Calculated properties

DD-r²SCANH with spin-orbit coupling gives Br6H6O2Th (P321) a theoretical E$_{g}$ of 6.28 eV. HSE06 predicts that ZnBeTe$_{2}$ (P-4m2) has a theoretical E$_{g}$ of 2.53 eV. DD-RSH-CAM with spin-orbit coupling predicts that γ-tellurium dioxide (P2$_{1}$2$_{1}$2$_{1}$) has a theoretical E$_{g}$ of 5.16 eV. In the lab, TeO2 (α, P41212) shows an optical gap of 3.75 eV. r²SCAN+rVV10 gives Hg$_{3}$I (Fdd2) a theoretical E$_{g}$ of 0.00 eV. PBE predicts that ordered Hf$_{0.25}$Ti$_{0.75}$C (P4/mmm) has a theoretical E$_{g}$ of 0.00 eV. PBE predicts that B2 ScRu (Pm-3m) (-0.5% biaxial strain in the (001) plane) has a theoretical E$_{g}$ of 0.00 eV. HSE06 gives cesium germanium iodide (R3m) a theoretical E$_{g}$ of 1.09 eV. Experiment gives it a band gap of 1.63 eV. r2SCAN predicts that HfPd2CdSb2 (I-42d) has a theoretical E$_{g}$ of 0.00 eV. r2SCAN gives CaC2-I (I4/mmm) (+1.5% uniaxial strain along [110], other dimensions held) a theoretical E$_{g}$ of 1.75 eV. r2SCAN gives Sc$_{3}$Ru$_{2}$Si$_{3}$ (Cmcm) a theoretical E$_{g}$ of 0.00 eV. PBEsol gives AlB2-type zirconium diboride ([11-20] axis strained uniaxially by -0.8%) a theoretical E$_{g}$ of 0.00 eV. HSE06 predicts that zinc blende ZnS (+1.5% isotropic strain within the (001) plane) has a theoretical E$_{g}$ of 3.36 eV. Measurements on unstrained ZnS (zincblende, F-43m) find a band gap of 3.7 eV (300 K). GW (G₀W₀@PBE) gives ordered Ga$_{0.5}$Al$_{0.5}$N (P3m1) (-2% isotropic strain within the (0001) plane) a theoretical E$_{g}$ of 4.40 eV. PBEsol gives Sc$_{2}$Si$_{3}$N$_{4}$O$_{3}$ (P-42$_{1}$m) a theoretical E$_{g}$ of 2.36 eV. HSE06 gives yttrium oxycarbonate (Cmcm) a theoretical E$_{g}$ of 6.03 eV. GW (G₀W₀@PBEsol) predicts that cristobalite-type boron arsenate (+0.5% isotropic strain within the (001) plane) has a theoretical E$_{g}$ of 7.68 eV. PBE0@PBE gives AlBNP (R3m) a theoretical E$_{g}$ of 2.13 eV. HSE06 predicts that Rb$_{2}$PtAs$_{2}$ (Cmcm) has a theoretical E$_{g}$ of 0.00 eV. HSE06 predicts that BaCaThO4 (Pmc21) has a theoretical E$_{g}$ of 4.76 eV. HSE06 predicts that delafossite copper gallium oxide has a theoretical E$_{g}$ of 2.50 eV. Measurements on CuGaO2 (R-3m) find a band gap of 2.55 eV (powder, optical absorption). r2SCAN predicts that ZnSe (F-43m) (on the lattice of ZnS) has a theoretical E$_{g}$ of 2.61 eV. In the lab, unstrained ZnSe (phase not stated) shows a band gap of 2.7 eV (300 K, direct; zincblende and wurtzite not distinguished). GW (G₀W₀@LDA) gives zinc-blende AlP (F-43m) (+1.2% shear strain between [110] and [001]) a theoretical E$_{g}$ of 2.33 eV. As measured, unstrained AlP (F-43m) has a band gap of 2.45 eV (300 K, indirect). HSE06@PBE gives rock salt calcium selenide (Fm-3m) a theoretical E$_{g}$ of 3.07 eV. In the lab, it shows a band gap of 3.85 eV (NaCl type, single crystal, 2 K, indirect, X conduction band to Gamma valence band). AM05 gives Ruddlesden-Popper barium orthostannate a theoretical E$_{g}$ of 2.77 eV.